Calculated properties

formula	symmetry	method	atomic volume [Å³/atom]	experiment
inverse perovskite Ti<sub>3</sub>InN	-	r²SCAN	15	-
YNiB2	Pnma	r²SCAN	12	-
V<sub>2</sub>Mo<sub>2</sub>O<sub>11</sub>	P-1	r²SCAN+rVV10	13	-
Li5Zn2Si	P-6m2	PBE	17	-
VCoNi3	Cm	PBE	11	-
defect chalcopyrite HgAl<sub>2</sub>Se<sub>4</sub>	I-4	PBEsol+D3(BJ)	24	volume 24.99 Å³/atom (diffraction)
TlFeBr<sub>3</sub>	Imma	r²SCAN	28	-
MnNiSb<sub>2</sub>	P-3m1	r²SCAN	19	-
GaIn2P3	P3m1	PBEsol	24	-
ordered Sr<sub>0.5</sub>Ca<sub>0.5</sub>F<sub>2</sub>	P4/mmm	PBE	15	-
WRu<sub>2</sub>Al	Fm-3m	PET-OMAD-S (machine-learned potential)	14	-
AuSnSb	R3m	r²SCAN	25	-